Measurements on HfS2 (octahedral coordination, P-3m1, 3 atoms per cell) yield a cell volume V of 66.79 Å³. By experiment, one obtains for Be3N2 (cubic, Ia-3, 80 atoms per cell) a cell volume V of 540.5 Å³. Measurements on NiP2 (pyrite, Pa-3, 12 atoms per cell, single crystal) yield a cell volume V of 163.7 Å³. By experiment, one obtains for CuH4C5Br2N (P21/c, 52 atoms per cell, 298 K, diffraction) a cell volume V of 711.6 Å³. By experiment, one obtains for ScU3Sb5 (P63/mcm, 18 atoms per cell, 293 K, diffraction) a cell volume V of 455.4 Å³. Measurements on La2O3 (hexagonal, P-3m1, Z = 1) yield a cell volume V of 82.9 Å³. Measurements on Sr3Ru2O7 (I4/mmm, 24 atoms per cell, 295 K, powder X-ray diffraction) yield a cell volume V of 313.3 Å³. By experiment, one obtains for AgAsH8C2N2F6 (Pnma, 80 atoms per cell, 293 K, diffraction) a cell volume V of 869.6 Å³. By experiment, one obtains for Ti2Na(PO4)3 (rhombohedral, R-3c, hexagonal axes, 108 atoms per cell) a cell volume V of 1360 Å³. By experiment, one obtains for BaHfS3 (Pnma, Z = 4, powder X-ray diffraction) a cell volume V of 487.7 Å³. Measurements on BePo (F-43m, 8 atoms per cell) yield a cell volume V of 197.8 Å³. By experiment, one obtains for C9H7N3 (P-1, 38 atoms per cell, 100 K, diffraction) a cell volume V of 405.8 Å³. Measurements on MgF2 (rutile, P42/mnm, 6 atoms per cell) yield a cell volume V of 65.1 Å³. Measurements on C5H9ON5I5Br (P-1, Z = 2, 293 K, diffraction) yield a cell volume V of 898.5 Å³. By experiment, one obtains for EuC6N9 (Cmcm, 64 atoms per cell, diffraction) a cell volume V of 893.7 Å³. Measurements on Li4UO5 (I4/m, 20 atoms per cell) yield a cell volume V of 202.2 Å³.